Compound & Space group & System & Theory & Remark & Result & experiment \\
\hline
Hf2ZrNbN4 & I-4m2 & - & SevenNet-l3i5 (machine-learned potential) & without LO-TO splitting & ω_max(Γ) 499 cm-1 & - \\
CuIr & P4/mmm & - & DFT (PBEsol) & - & near-Fermi-level density of states (DOS, window half-width ≈ 0.2 eV) 1.507 states/eV per atom; avg. Fermi velocity v_F 3.444 10⁵ m/s; G_H 81.90 GPa; modulus of elasticity (Hill average) 222.3 GPa; second-order elastic constant C11 406.3 GPa; second-order elastic constant C12 208.8 GPa & - \\
MgBaAs2O7 & P-1 & - & r2SCAN+rVV10 & - & formation energy per atom -2.16 eV per atom & - \\
InScAg2S4 & R-3m & - & r2SCAN meta-GGA & - & density 5.32 g/cm³; signed distance to the hull of all other phases (positive above) 33 meV per atom; atomization energy per atom 3.97 eV per atom & - \\
PbPtLa & P-62m & - & r2SCAN meta-GGA & - & r2SCAN resistivity of a square wire of width 8 nm at room temperature 56.6 μΩ-cm & - \\
molybdenum disulfide (MoS2) & - & I_S defect in a sheet, x_I = 12.5% & r2SCAN meta-GGA & doubtful & work function φ 4.64 eV & - \\
calcium ferrite (CaFe2O4) & R-3 & - & r2SCAN+U & - & largest atomic magnetic moment 3.70 μB; μ_0M 0.00 T; energy of the lowest non-ferromagnetic order relative to the ferromagnetic state -294 meV per magnetic atom & CaFe2O4 (Pnma): ordered moment = 4 μB (for Fe, 4.2 K) \\
NiSbAs & Pmn21 & - & r2SCAN meta-GGA & - & cell volume per atom 18.6 Å³/atom & - \\
Al3ZnCo4 & Im-3m & compare: mixture & RPBE against the same mixture & - & RPBE reaction energy for formation from the competing phases 19 meV per atom & - \\
Y4CaSi3 & P-31m & - & r2SCAN meta-GGA & - & density 3.96 g/cm³; atomization energy per atom 4.80 eV per atom; density of states at the Fermi level 0.291 per eV per atom & - \\
PaNiSi & P63/mmc & - & r2SCAN meta-GGA & - & cell volume per atom 17.7 Å³/atom & - \\
Pd2NiO3 & P4/mmm & - & r2SCAN+U & - & formation energy per atom -0.45 eV per atom & - \\
Ta4Ir5P5 & I-4 & - & r2SCAN meta-GGA & - & density 12.23 g/cm³; signed distance to the hull of all other phases (positive above) 282 meV per atom; atomization energy per atom 6.62 eV per atom & - \\
L12 ZrAl3 & Pm-3m & - & DFT (PBEsol) & - & density 4.238 g/cm³; mean nearest-neighbor separation 2.878 Å; lattice parameter a 4.071 Å; mean distance between the aluminum site and the 12 closest atoms 2.878 Å & a = 4.073 Å (L1_2, metastable cubic phase); ZrAl3 (I4/mmm): density = 4.098 g/cm³ (X-ray density) \\
SnZnLa & P63/mmc & - & r2SCAN+rVV10 & - & density 6.90 g/cm³; signed distance to the hull of all other phases (positive above) -87 meV per atom; atomization energy per atom 3.91 eV per atom; density of states at the Fermi level 0.15 per eV per atom & - \\
IrMg2Li & Fm-3m & - & r2SCAN meta-GGA & - & mean imaginary relative permittivity ε″ due to interband transitions in the 800–2500 nm range 30.1; average C_abs/V of a small sphere in water (λ = 700–1350 nm) 4.3 μm² per μm³; average C_abs/V of a small sphere in water (λ = 400–700 nm) 20.1 μm² per μm³ & - \\
rock-salt SrTe & Fm-3m & - & HSE06@PBE & - & calculated E_g 2.40 eV & smallest direct gap = 3.6 eV (optical spectroscopy) \\
In12Ti2N & P-3m1 & - & r2SCAN+rVV10 & - & density 7.39 g/cm³; atomization energy per atom 3.39 eV per atom; density of states at the Fermi level 0.494 per eV per atom & - \\
scheelite-type rubidium perrhenate & - & - & r2SCAN, of the electrons alone, at long wavelengths & - & index of refraction (n) 1.602; n_max − n_min 0.026 & - \\
Ga3As2Bi & I-4m2 & - & PET-OMAD-S (machine-learned potential) & - & second-order elastic constant C44 37.39 GPa; ν (Hill average) 0.277; polycrystalline longitudinal sound velocity 3.879 km/s; speed of sound (shear waves, polycrystal) 2.156 km/s; elastic-constant Debye temperature T_D 243.0 K & - \\
NaLaMg7As6 & R3 & - & HSE06 hybrid DFT & - & calculated E_g^dir 2.04 eV & - \\
TaCrLiO4 & Imma & - & r2SCAN meta-GGA & - & total magnetic moment per atom 0.00 μB/atom & - \\
barium carbonate (BaCO3) & P4bm & - & HSE06 hybrid DFT & - & total magnetic moment per atom 0.00 μB/atom & - \\
SnS grown at 400 °C (anion share 0.9) with Na at a doping level of 10^20.1 cm⁻³ & - & - & r2SCAN & - & common logarithm of the number of holes per cubic centimeter 20.11; acceptor ionization energy 0.00141 eV; chemical potential excess over saturation -0.0902 eV & - \\
NbS4 & P-1 & - & HSEsol & - & total magnetic moment per atom 0.00 μB/atom & - \\
cubic cesium calcium bromide & - & - & the RPA on formation and cohesion (on PBEsol's orbitals) & - & formation energy E_f at the RPA level -2.26 eV per atom; RPA cohesive energy 3.30 eV per atom & - \\
ZnCuScP2 & P3m1 & - & HSE06 hybrid DFT & - & calculated E_g^dir 1.09 eV & - \\
BiMg2CsTe & I4mm & - & at 0 K, r2SCAN+rVV10 & - & maximum clamped Pockels coefficient r^S 2.69 pm/V; maximum clamped electro-optic figure of merit n³r 33.9 pm/V; n³r^S/ε in the optimum orientation (ε ∥ applied field) 3.76 pm/V & - \\
WLa2O6 & C2/c & - & DFT (PBE) & - & total magnetic moment per atom 0.00 μB/atom & - \\
cubic tin telluride & - & - & DFT (PBEsol) & - & polycrystalline longitudinal sound velocity 3.683 km/s; speed of sound (shear waves, polycrystal) 2.177 km/s; elastic-constant Debye temperature T_D 228.7 K & longitudinal speed of sound = 3005 m/s, transverse speed of sound = 1838 m/s, or 1.838 km/s, Debye temperature = 184 K (from elastic constants, ultrasonic pulse echo) \\
TlLa3N & Pm-3m & - & DFT (PBE) & - & density 7.76 g/cm³; signed distance to the hull of all other phases (positive above) -122 meV per atom; atomization energy per atom 4.82 eV per atom; density of states at the Fermi level 0.52 per eV per atom & - \\
InNaF2 & R-3m & - & DFT (PBEsol) & - & compression modulus 50 GPa & - \\